First-principles data

At the DD-RSH-CAM level, the N_Se defect in YSc₂In₃Se₆ (C2/m) (8j site at (0.24, 0.17, 0.21)) shows an acceptor ionization energy (0/-) of 0.00 eV and an acceptor level (0/-) below Ec of 0.76 eV.

According to HSE06 hybrid DFT, C₅H₄BrNO (Pna2₁) has a theoretical smallest direct gap of 4.46 eV and a theoretical SOC-corrected band gap of 4.45 eV.

At the r2SCAN meta-GGA level, GaAl3P4 (P-43m) shows a single-axis rms displacement u_rms (Ga, 298 K) of 0.084 angstrom, a single-axis rms displacement u_rms (Al, 298 K) of 0.083 angstrom and a single-axis rms displacement u_rms (P, 298 K) of 0.078 angstrom.

According to r2SCAN+rVV10, KLi₂CuI₄ (I-42m) has a cell volume per atom of 32.0 Å³/atom.

According to rVV10, FePt₃ (P4/mmm) has a density of states N(E) averaged over approximately EF ± 0.4 eV of 1.027 states/eV per atom, a maximum local spin moment of 3.296 μ_B, a magnetocrystalline anisotropy per atom (positive favours an easy axis over an easy plane) of 0.146 meV atom⁻¹, a volumetric magnetocrystalline anisotropy Kmc (positive for easy axis, negative for easy plane) of 1.533 MJ/m³ and an atomic orbital magnetic moment (most magnetic element) of 0.035 μ_B. When FePt3 (Pm-3m) is measured, the ordered moment is 3.3 μB (for Fe). When FePt3 (chemically disordered, Fm-3m) is measured, the magnetic anisotropy constant is 0.006 MJ/m³ (film, uniaxial Ku, disordered by ion irradiation).

At the DFT (PBEsol) level, Zn₃SnTe₄ (I-42m) shows an E_f of -0.22 eV/atom.

According to r2SCAN meta-GGA, Sc8MnAl2 (Immm) has a bulk resistivity times mean free path along the axis where the product is largest of 49.9 ×10⁻¹⁶ Ω m² and a spin polarization of the current of 18 %.

At the r2SCAN meta-GGA level, a nearest-neighbor V_O–V_O pair in rutile SnO₂ shows a metastable triple donor level (3+/2+) above Ev of -0.31 eV.

At the r2SCAN+rVV10 level, Fm-3m NaCl(110) on I4/mmm RbAgO(100), fit 2 shows an interfacial work of separation of 0.472 J/m2, a shortest nearest-neighbour distance across the interface of 2.21 angstrom and an interface dipole of 1.39 eV.

According to r2SCAN+rVV10, KTlAl2Cl8 (R-3) has an E_f of -1.89 eV/atom.

At the DFT (PBEsol) level, K₂BaMo₂O₈ (R-3m) (under uniaxial strain of +2% in the [1-100] direction) (remark: without LO-TO splitting) shows an ω_max(Γ) of 907 cm-1.

At the HSE06 hybrid DFT level, Cd vacancy in CaAl2Si2-type BaCd2As2 (P-3m1) (remark: further charges may be stable) shows a transition level (2+/0) above Ev of 0.01 eV, a transition level (2+/0) below Ec of 0.98 eV, an acceptor ionization energy (0/-) of 0.01 eV, an acceptor level (0/-) below Ec of 0.97 eV, a double acceptor level (-/2-) above Ev of 0.05 eV and a double acceptor level (-/2-) below Ec of 0.93 eV.

According to HSE06 hybrid DFT, Cs2VO4H (Cmc21) has a theoretical band gap of 5.23 eV.

According to GW (G0W0 from r2SCAN), ScNaTe₂ (R3m) (in the unit cell of ScAgTe₂) has a theoretical band gap of 2.34 eV. As measured, unstrained ScNaTe2 (R-3m) has a band gap of 1.2 eV (powder, optical absorption).

At the r2SCAN+rVV10 level, LaYTeS (R3m) shows a main component Vzz of the EFG tensor at Te of 3.59 ×10²¹ V/m², a Te-site field-gradient asymmetry parameter of 0.00, a main component Vzz of the EFG tensor at S of -1.53 ×10²¹ V/m², a S-site field-gradient asymmetry parameter of 0.00, a S quadrupolar coupling constant CQ (absolute value) of 2.57 MHz and a S NQR frequency ν_NQR (highest line) of 1.29 MHz.

At the r2SCAN meta-GGA level, Pt₉GaSn₂ (P4/mmm) shows a real part of the relative permittivity at 633 nm of 11 and an imaginary part of the relative permittivity at 633 nm of 48.

At the HSE06 hybrid DFT level, Ta₃V₃Si₂ (R32) shows a theoretical band gap of 0.00 eV.

According to r2SCAN meta-GGA, Rb₄LiAg₃F₁₂ (Im-3m) has a cell volume per atom of 15.8 Å³/atom.

At the r2SCAN+rVV10 level, cadmium(0001) covered by Ni₃Sn₄(100) shows a shortest nearest-neighbour distance across the interface of 2.57 angstrom.

According to r2SCAN meta-GGA, RuSbAs (Pmn21) has a Kurtz–Perry effective second-harmonic generation coefficient dKP of 145 pm/V, a largest second-harmonic generation d coefficient for all-parallel polarisations of 226 pm/V and a Miller δ of 0.017 pm/V.

According to mBEEF, a (100) slab of LaPtPdGa₂ (P4/nmm) (6.5 Å thick layer) has a work function of 3.88 eV.

At the r2SCAN+rVV10 level, the tungsten(110)–TaN-ended tantalum nitride (0001) (ε-TaN structure) interface shows an interfacial work of separation of 4.01 J/m2, an adhesion energy Wad (capped at twice the metal's surface energy) of 4.01 J/m2, a wetting angle θ of 89 degrees and an interlayer distance at the interface of 1.89 angstrom.

At the r2SCAN + SOC level, positive charge carriers (holes) in Sr₇Zr(BO₃)₆ (R-3) (remark: The holes are so heavy that they may hop rather than move in bands, which the calculation assumes) shows a Seebeck coefficient S at T = 600 K and doping concentration 1e+18 cm⁻³ of 813 μV K⁻¹, a Seebeck coefficient S at T = 600 K and doping concentration 1e+19 cm⁻³ of 614 μV K⁻¹, a Seebeck coefficient S at T = 600 K and doping concentration 1e+20 cm⁻³ of 416 μV K⁻¹ and a Seebeck coefficient S at T = 600 K and doping concentration 1e+21 cm⁻³ of 217 μV K⁻¹.

According to HSE06 hybrid DFT, Mg2Si (Fm-3m) has an E_f of -0.19 eV/atom. In experiments on it, the formation enthalpy is -67 kJ/mol.

According to r2SCAN with HSE06 band edges, a vanadium-on-tungsten antisite defect in V₂WO₈ (Cm) (at the allowed chemical potentials that minimize its formation energy) has a defect formation energy of the -1 charge state for EF at the valence band edge of 2.40 eV.

According to r2SCAN+rVV10, C₁₀H₁₂N₂O₃S (P-1) has a number of 2p electrons per nitrogen atom in filled states of 2.7, a nitrogen 2p band centre (filled states only, valence band top at zero) of -6.74 eV, a number of 3p electrons per sulfur atom in filled states of 3.8 and a sulfur 3p band centre (filled states only, valence band top at zero) of -3.04 eV.

According to r2SCAN meta-GGA, HfFeAl (Cmcm) has a K0 of 130 GPa.

At the DFT (PBEsol) level, ScNi₄Zn (F-43m) shows a density of states N(E) averaged over approximately EF ± 0.2 eV of 0.638 states/eV per atom, a Hill-averaged shear modulus GH of 77.54 GPa, a Young's modulus E in the Hill approximation of 202.2 GPa, an elastic stiffness coefficient c11 of 254.3 GPa, an elastic stiffness coefficient c12 of 130.7 GPa and an elastic stiffness coefficient c44 of 90.25 GPa.

According to HSE06 hybrid DFT, NaYb(BH₄)₄ (C2/c) has a theoretical smallest direct gap of 4.30 eV.

According to r2SCAN with HSE06 band edges, La on Sr's site in Sr3CaHf4O12 (Pm) (site 1a at 0.48 0 0.51, in the growth that favours it most) (remark: further charges may be stable) has an E_form (EF at midgap) of -1.86 eV.

According to r2SCAN meta-GGA, Sc₃PdO (Cmcm) has a width of the hyperbolic frequency range of 0.00 eV and an avg. Im ε_inter for λ from 800 to 2500 nm of 29.

At the r2SCAN meta-GGA level, TlVO₂(SO₄)·3H₂O (P2₁) shows a pressure derivative of the band gap of -114 meV/GPa, a theoretical dE_g/d ln V of 3.72 eV, a theoretical rate of change of the minimum vertical gap with the natural logarithm of volume of 3.89 eV and a hydrostatic bulk modulus of 32.7 GPa.